Computed values

| crystal | symmetry | case | method | volume per atom [Å³ per atom] | experimental value |
|---|---|---|---|---|---|
| Na2Be2AsP | Pmmn | - | DFT-r2SCAN | 17.9 | - |
| Li$_3$P | Fm$\bar{3}$m, #225 | - | SevenNet-l3i5 (machine-learned potential) | 13.1 | Li3P (P63/mmc): volume = 14.63 Å³/atom (167 K, diffraction) |
| wurtzite AlN | - | at 6 GPa | DFT-PBE | 10.4 | AlN (P63mc) at ambient pressure: volume = 10.43 Å³/atom (diffraction) |
| AgHgPb$_4$ | I422, #97 | - | DFT-r2SCAN | 27.6 | - |
| KHSO$_4$ | P2$_1$2$_1$2$_1$, #19 | - | r²SCAN+rVV10 | 13.1 | KHSO4 (Pbca): volume = 13.95 Å³/atom (diffraction) |
| RhRu$_5$ | P$\bar{6}$m2, #187 | - | DFT-r2SCAN | 13.5 | - |
| MgTe | F-43m | - | PET-OMat-S (machine-learned potential) | 34.6 | MgTe (P63mc): volume = 32.42 Å³/atom (diffraction) |
| chalcopyrite AgGaSe$_2$ | I$\bar{4}$2d, #122 | - | DFT-PBE | 25.8 | volume = 24.42 Å³/atom (diffraction) |
| CrSeS | C2/m, #12 | - | r²SCAN+rVV10 | 19.1 | - |
| SrPd$_4$B | Pnma, #62 | - | DFT-r2SCAN | 16.7 | - |
| NbBeB4 | Cmmm | - | DFT-r2SCAN | 8.1 | - |
| La(SeO$_4$)Br | Pc, #7 | - | DFT-r2SCAN | 16.2 | - |
| LiLuPb | Pnma | - | DFT-r2SCAN | 22.6 | - |
| MoP | P-6m2 | -0.5% uniaxial strain along [11-20] | DFT-PBE | 14.5 | unstrained MoP (P-6m2): volume = 14.35 Å³/atom (diffraction) |
| zinc-blende GaAs | F-43m | +3% biaxial strain in the (111) plane | bond-order (force field) | 23.7 | unstrained GaAs (F-43m): volume = 22.59 Å³/atom (diffraction) |
| RhH2 | P63mc | - | DFT-r2SCAN | 6.9 | - |